Computed values

rutile germanium dioxide
functional: evGW0 from r2SCAN
minimum direct band gap (evGW0): 4.69 eV
measured: band gap = 4.6 eV (rutile, single crystal, spectroscopic ellipsometry)

tetragonal Mg2ZnN2 (space group I4/mmm, No. 139)
functional: evGW0 from r2SCAN
minimum direct band gap (evGW0): 4.12 eV

tetradymite-type Bi2Te2Se (space group R-3m, No. 166)
functional: evGW0 from r2SCAN
minimum direct band gap (evGW0): 0.78 eV
measured: band gap = 0.3 eV